Computed values

At the r²SCAN level, Mo$_{3}$Ti$_{2}$S$_{10}$ (Cm) (remark: the magnetic order is undecided) shows a magnetic moment of 0.08 μ_B/atom.
At the PBE+D3(BJ) level, a Br dopant on a S site (BrS) in In$_{4}$Te$_{2}$SeS (P3m1) (sublattice concentration 1/4) shows a unit-cell parameter a of 4.180 Å, a unit-cell edge length c of 16.91 Å, a mean dopant-site bond length (CN = 3) of 2.869 Å and a lattice volume change on a per-atom basis of 1.496 %.
In the lab, GaP (F-43m) at ambient pressure shows a bulk modulus of 88.7 GPa. According to PBEsol, zinc-blende GaP (F-43m) (at 4 GPa) has a bulk modulus of 102 GPa.
In the lab, RhSb2 (arsenopyrite, P21/c) shows a density of 8.89 g/cm³ (298 K). At the PBE level, RhSb$_{2}$ (rhodium diantimonide) (Pnnm) shows a D$_{calc}$ of 8.47 g cm⁻³, a ΔE vs. competing phases of 19 meV per atom, a cohesion energy of 4.13 eV per atom and a Fermi-level density of states of 0.25 per eV per atom.
Measurements on Ir (Fm-3m) at ambient pressure find a resistivity of 5.3 μΩ cm (298 K, near room temperature). According to r²SCAN, face-centered cubic iridium (at 2.5 GPa) has a bulk resistivity at room temperature of 4.5 uOhm cm.
At the PBE level, SnCuSc (P6$_{3}$mc) shows a calculated band gap E$_{g}$ of 0.00 eV.
According to PBEsol, AgKBr$_{2}$ (P4/mmm) has an elastic-constant Debye temperature T$_{D}$ of 163.0 K.
According to r2SCAN, of the electrons alone, pyrite-type ruthenium disulphide has a refractive index n of 3.805 and a birefringence of 0.000.
At the PBEsol level, the (100) surface of Ga2AlSbAs2 (I-4m2) (8.2 Å film) shows a calculated direct gap E$_{g}$,dir of 0.786 eV.
According to PBE+D3(BJ), ZnCdS$_{2}$ (P$\bar{4}$m2) (+2.4% (001) biaxial strain, out-of-plane dimension fixed) has a lowest optical phonon frequency at Γ (imaginary shown as negative) of 69.94 cm-1.
At the r²SCAN level, CaTa$_{2}$O$_{6}$ (calcium metatantalate) (P$\bar{3}$1m) shows a formation energy from the elements of -3.24 eV per atom.
According to PBE, GaBPSb (Pmm2) has a formation energy from the elements of 0.12 eV per atom.